Computed values

Task: estimate the r²SCAN+rVV10 result for cubic elpasolite CLLB.
Answer: average volume per atom 35.0 Å3/atom

Q: What does r²SCAN+rVV10 give for orthorhombic In3Te (space group Imma)?
A: The average volume per atom is 28.4 Å3/atom.

Q: What does PET-MAD-S 1.6 (machine-learned potential) give for tetragonal MoZrGe2Sb2 (space group P4mm)?
A: The average volume per atom is 19.6 Å3/atom.

Task: estimate the DFT-r2SCAN result for LaNiRhP2 (space group P4/nmm).
Answer: average volume per atom 16.4 Å3/atom

Task: estimate the DFT-PBEsol result for tetragonal AlNiCo2 (space group P4/mmm).
Answer: average volume per atom 11.0 Å3/atom

Task: estimate the PET-MAD-S 1.6 (machine-learned potential) result for BaPt4Cd (space group F-43m) (+1% biaxial strain in the (001) plane).
Answer: average volume per atom 19.7 Å3/atom

Experimentally, VO (Fm-3m) has a volume of 8.74 Å³/atom (diffraction).
Q: What does DFT-HSE06 give for hexagonal vanadium monoxide (space group P63/mmc)?
A: The average volume per atom is 9.8 Å3/atom.

Task: estimate the r²SCAN+U result for MoReO6 (space group Fm-3m).
Answer: average volume per atom 13.4 Å3/atom

Task: estimate the r²SCAN+rVV10 result for trigonal AlCdCrF6 (space group P312) (remark: doubtful: it relaxed to a cell whose proportions differ from the given one's by over 8%).
Answer: average volume per atom 15.0 Å3/atom

Q: What does DFT-r2SCAN give for tetragonal AlNi6Nb (space group P4/mmm)?
A: The average volume per atom is 11.5 Å3/atom.

Task: estimate the DFT (LDA) result for orthorhombic CuPdLa2 (space group Amm2).
Answer: average volume per atom 23.5 Å3/atom

Q: What does DFT-r2SCAN give for rhombohedral ordered In0.8Al0.2As0.2Sb0.8 (space group R3m) (-1% biaxial strain in the (0001) plane)?
A: The average volume per atom is 32.2 Å3/atom.